Simulation summary

Formula  Symmetry  System  experiment  Method  Remark  Result
Ba1 In2 Pt2  I4/mmm, #139  -  -  r2SCAN, for the best-conducting or the mean polarisation  -  energy of the lowest-lying plasmon mode for the most conducting or the mean polarization 11.15 eV
C11 K1 N11 Pt5  C2, #5  -  -  DFT-HSE06  -  calculated bandgap energy 4.23 eV
Co1 I1 K1 O6  P312, #149  -  -  r2SCAN+U  the magnetic order is undecided  largest local moment 0.93 μB; μ0M 0.09 T; FM stabilisation energy against the most favourable competing order 0.0 meV per magnetic atom
Lu1 S3 Y1  Imm2, #44  -  -  DFT-HSE06  -  calculated bandgap energy 2.55 eV
In1 N8 Sc5 Y2  Cmmm, #65  +2.25% shear deformation between [010] and [001]  -  DFT (LDA)  -  calculated bandgap energy 0.33 eV
NbWTe4  Cm  sheet, 1 layer  -  rVV10  -  cleavage energy Ecl 0.50 J m-2
Pt1 Re1  P4/mmm, #123  -  -  DFT-r2SCAN  -  calculated bandgap energy 0.00 eV
Cr3Si-type V3Pt  -  -  -  PET-OMAD-S (machine-learned potential)  -  formation energy per atom -0.45 eV/atom
AsTeI  P3m1  -  -  r2SCAN+rVV10  -  ρ 5.70 g/cm^3; energy relative to competing phases -30 meV atom⁻¹; crystal binding energy relative to isolated atoms 2.44 eV/atom
MnAs  Fm-3m  -  MnAs (hexagonal, P63/mmc): formation enthalpy = -57 kJ/mol (298 K)  DFT-r2SCAN  -  formation energy per atom -0.40 eV/atom
WO3 (tungsten trioxide)  Cmcm, #63  -  -  r2SCAN+D4  -  total magnetic moment per atom 0.00 μB per atom
La1 Lu5 Rh2 Ru2  Cm, #8  -  -  DFT-r2SCAN  -  formation energy per atom -0.56 eV/atom
Mg2SiO4  P-3m1  N substituting for O (site 2 of 2), 3.12% N  -  PBE+D3(BJ)  -  M_tot per cell 1 μB; maximum local spin moment 0.848 μB
Ac2Mn2O7  Cmcm  -  -  DFT-r2SCAN  -  formation energy per atom -2.86 eV/atom
LuHfIrZn  P4/nmm  -  -  DFT-r2SCAN  -  ρ 13.51 g/cm^3; energy relative to competing phases 34 meV atom⁻¹; crystal binding energy relative to isolated atoms 5.52 eV/atom; N(EF) 0.44 per eV per atom
CaSiF6 (calcium hexafluorosilicate)  R-3, #148  -  -  r2SCAN+rVV10  -  volume per atom 12.5 Å3/atom
Rb2Ti2O5  C2/m  -  -  DFT-r2SCAN  -  frequency of the highest optical mode at q = 0 neglecting LO–TO splitting 896 cm⁻¹; phonon frequency ω of the strongest Raman-active mode with 120 < ω < 400 cm⁻¹ 276 cm⁻¹; Raman scattering efficiency of the strongest peak in the 120–400 cm⁻¹ range 168.1 10⁻⁹ per cm and steradian; combined scattering efficiency of all Raman peaks from 120 to 400 cm⁻¹ (longitudinal optical phonons omitted) 410.6 10⁻⁹ per cm and steradian; fraction of the full spectrum's integrated Raman intensity due to the strongest line from 120 to 400 cm⁻¹ 19 %
L12 Pt3Sn  -  pressurized to 12 GPa  -  PET-OMAD-S (machine-learned potential)  -  longitudinal wave velocity of the polycrystalline aggregate 4.490 km/s; shear sound speed (polycrystalline) 2.075 km/s; Debye temperature ΘD from the average sound velocity 280.8 K
layered lithium iron(III) oxide  -  -  -  r2SCAN with spin-orbit coupling, self-consistent  -  K (self-consistent r2SCAN+SOC) -1.57 MJ/m³; MCA energy per magnetic atom calculated self-consistently with r²SCAN -0.358 meV
HfZn3  Fm-3m  -  -  DFT-r2SCAN  -  lowest zone-center optical phonon frequency (negative if imaginary) 131.6 cm⁻¹
rock-salt ScN  Fm-3m  -1% uniaxial strain along [001]  unstrained ScN (Fm-3m): volume = 10.94 Å³/atom (diffraction)  DFT-PBEsol  -  volume per atom 11.1 Å3/atom
Hf2Nb3  R-3m  wavelength: 633, thickness: 10  -  DFT-PBE  -  C* value in CIELAB colour space 1; flat-surface solar absorptance 32 %; light transmittance τv for a 10-nm-thick layer 27 %; spectral bandwidth of optical hyperbolicity 0.00 eV
ZrIr4Be  P4/mmm  -  -  DFT-r2SCAN  -  ρ 17.28 g/cm^3; energy relative to competing phases 19 meV atom⁻¹; crystal binding energy relative to isolated atoms 7.04 eV/atom; N(EF) 0.55 per eV per atom
zincblende gallium arsenide  -  -  volume = 22.59 Å³/atom (diffraction)  GFN1-xTB (tight binding)  -  volume per atom 24.1 Å3/atom